Simulation summary

We ran linear response in PBEsol on Cu2TeSe (P4mm) and found that its electron-phonon coupling λ is 0.47.
We ran DFT-PBE on hcp Ag(11-20) surface (P63/mmc) (7.2 Å thick film) (remark: doubtful: it includes the strain energy of another functional's geometry) and found that its surface energy is 0.89 J/m². In the lab, Ag (Fm-3m) shows a mean surface energy of 1.1 J/m² (at the melting point).
When Ga2AlPAs2 (I-4m2) (uniaxial [100] strain of -0.75%) is calculated with PBE0@PBE, the calculated band gap is 2.68 eV.
We ran PET-OMat-S+D3(BJ) (machine-learned potential) on B2NP (Cm) and found that its volume is 9.5 Å³ per atom.
We ran r²SCAN+rVV10 on ZnBe3Se4 (P-43m) and found that its formation energy is -0.89 eV per atom.
When Sn2HfTiO6 (Amm2) (-2.4% uniaxial strain along [001]) is calculated with revPBE, the calculated smallest direct gap is 1.955 eV.
We ran HSEsol on BaZn2Sb2 (Pnma) and found that its calculated band gap is 0.26 eV.
When NiIn2S4 (P-3m1) is calculated with r²SCAN+rVV10, the largest atomic moment is 1.45 μB, the magnetisation is 0.00 T and the lead of parallel spins over the best other order is -5 meV per magnetic atom.
We ran DFT-r2SCAN on Mg3Pb (Pm-3m) and found that its magnetic moment is 0.00 μB per atom.
We ran DFT (LDA) on NbAl2Ir (P4/mmm) and found that its calculated band gap is 0.00 eV.
When SbTeI (P3m1) (start: r²SCAN) is calculated with GW (G₀W₀@r²SCAN), the calculated band gap is 1.34 eV. Measurements on SbTeI (phase not stated) find an optical gap of 1.25 eV (along c, light polarised E parallel to c).
When Ge2STe (Cm) (-2% biaxial strain in the (001) plane) is calculated with DFT-r2SCAN, the electron effective mass is 0.25 electron masses.
When Ba3HgGa2Al3 (P-62m) is calculated with DFT-r2SCAN, the density is 5.02 g/cm³, the energy above competing phases is 38 meV/atom, the cohesive energy is 2.98 eV/atom and the states at Fermi level is 0.39 per eV per atom.
We ran r²SCAN+U+rVV10 on LiMnPO4·3H2O (P31c) and found that its calculated band gap is 4.21 eV.
We ran DFT-PBEsol on α-quartz GeO2 and found that its lattice constant a is 4.987 Å, its lattice constant c is 5.691 Å and its density is 4.253 g/cm³. As measured, it has a = 4.987, c = 5.652 Å (alpha-quartz type, 300 K, diffraction) and a density of 4.25 g/cm³ (hexagonal, 298 K).
We ran DFT-r2SCAN on MgPtAu4 (P-6) and found that its volume is 17.0 Å³ per atom.
We ran DFT-PBEsol on SrBiI (I4/mmm) (wavelength: 633, thickness: 10) and found that its least plasma energy over polarisations is 0.43 eV, its reflectance at 633 nm is 64 %, its plasmonic quality −ε1/ε2 at 633 nm is 0.00, its lightness L* is 64, its redness a* is 27 and its yellowness b* is 18.
We ran DFT-r2SCAN on TaTiRu2 (P4/mmm) and found that its resistivity times mean free path, ρλ (in the basal plane) is 11.79 10⁻¹⁶ Ω m² and its resistivity times mean free path, ρλ (along c) is 9.309 10⁻¹⁶ Ω m².
We ran r²SCAN+rVV10 on NaAcS2 (I41/amd) and found that its formation energy is -2.11 eV per atom.
When diamond cubic Si (Fd-3m) (at 2 GPa) is calculated with PBE0@PBE, the calculated smallest direct gap is 3.924 eV. When Si (Fd-3m) at ambient pressure is measured, the smallest direct gap is 3.45 eV (low temperature).
We ran DFT-r2SCAN on FeSi-type PtAl and found that its formation energy is -1.11 eV per atom. When it is measured, the formation enthalpy is -1.04 eV/atom (298 K).
We ran DFT-r2SCAN on TiNi2Pt (Fm-3m) and found that its lowest optical phonon at the zone centre (negative if imaginary) is 141.1 cm⁻¹.
We ran DFT-PBE on InZr2F9 (P-3m1) and found that its magnetic moment is 0.00 μB per atom.
We ran DFT-r2SCAN on MnTiN2 (P2/c) and found that its density is 5.42 g/cm³, its energy above competing phases is 66 meV/atom, its cohesive energy is 5.57 eV/atom and its states at Fermi level is 0.06 per eV per atom.